First-principles data

## sodium lead oxide (Na2Pb2O3) in C2/m, No. 12
DFT-HSE06 results
computed band gap: 2.30 eV

## aluminum rhodium fluoride (AlRhF6) in R-3, No. 148, +1.5% [1-100] uniaxial strain
B3PW91 results
computed band gap: 4.49 eV

## CuMg2As2O8 in P-1, No. 2
DFT-HSE06 results
computed band gap: 4.29 eV

## lithium magnesium nitride in F-43m, No. 216
DFT-HSE06 results
computed band gap: 3.55 eV
lab value: LiMgN (alloy, Fm-3m): band gap 3.2 eV (photoacoustic spectroscopy)

## cesium thallium vanadium selenide (Cs2TlVSe4) in I-42m, No. 121
r²SCAN+rVV10 results
computed band gap: 1.77 eV

## C40H24CuN6O6 in P-1, No. 2
DFT-HSE06 results
computed band gap: 3.00 eV

## Mg4AuBi in P4/mmm
DFT-HSE06 results
computed band gap: 0.00 eV

## RaPb2Br6 in P-31m
r²SCAN+rVV10 results
computed band gap: 3.62 eV

## TaSc7B24O48 in P1, No. 1
DFT-HSE06 results
computed band gap: 1.95 eV

## calcium titanate-type magnesium aluminum oxide
DFT-r2SCAN results
computed band gap: 6.16 eV

## intermetallic SrCuZn2In in Imm2, No. 44, using the SrAgZn2In cell parameters
DFT-r2SCAN results
computed band gap: 0.00 eV

## barium manganese selenide (BaMnSe3) in C2/c, No. 15
DFT-HSE06 results
computed band gap: 0.18 eV

## francium potassium iodide (FrK3I4) in Cmmm, No. 65
DFT-HSE06 results
computed band gap: 4.64 eV

## strontium indium protactinium oxide (SrInPaO5) in C2/c, No. 15
DFT-HSE06 results
computed band gap: 4.35 eV

## Cs2Sn2Te3 in I213
DFT-HSE06 results
computed band gap: 1.25 eV

## SrGe(BO3)2 in R-3
G0W0 with spin-orbit coupling results
computed band gap: 7.70 eV

## Sr2GaGeP in P21/m
DFT-HSE06 results
computed band gap: 0.39 eV

## rubidium sodium sulfide (RbNaS) in P4/nmm, No. 129
DD-PBE0 results
computed band gap: 4.22 eV

## YSb5O12 in R-3m, No. 166
DFT-HSE06 results
computed band gap: 4.67 eV

## La8InAl7O24 in Pm-3m
DFT-HSE06 results
computed band gap: 4.69 eV

## Li2NaPBr6 in R-3, No. 148
DFT-r2SCAN results
computed band gap: 3.06 eV

## intermetallic Sr3Ni4Zn4 in I-43m, No. 217
DFT-r2SCAN results
computed band gap: 0.00 eV

## Y3Pd2Zn9 in Immm
DFT-r2SCAN results
computed band gap: 0.00 eV

## copper manganese oxide (Cu3Mn4O12) in Im-3, No. 204
DFT-HSE06 results
computed band gap: 0.23 eV

## intermetallic SrZnIn2 in Cmcm, No. 63
DFT-r2SCAN results
computed band gap: 0.00 eV

## C20H22Br2I2N8O4S2 in P-1, No. 2
DFT-HSE06 results
computed band gap: 3.16 eV

## NaLiMnCl4 in Imma
DFT-HSE06 results
computed band gap: 5.22 eV

## intermetallic Ag2Cu3Al in P2/m, No. 10, (110) surface plane, 9.4-Å-thick slab
DFT-HSE06 results
computed band gap: 0.00 eV

## AgScSSe in Cm, No. 8, (010) in-plane biaxial strain of -3%, no out-of-plane cell relaxation
DFT-r2SCAN results
computed band gap: 0.86 eV

## Ni5PdP2 in Immm
DFT-r2SCAN results
computed band gap: 0.00 eV

## aluminum gallium nitride (AlGaN2) in Pmc2_1, No. 26
DFT (LDA) results
computed band gap: 3.05 eV

## potassium magnesium uranium oxide (K4MgU3O12) in Im-3m, No. 229
DFT-HSE06 results
computed band gap: 4.06 eV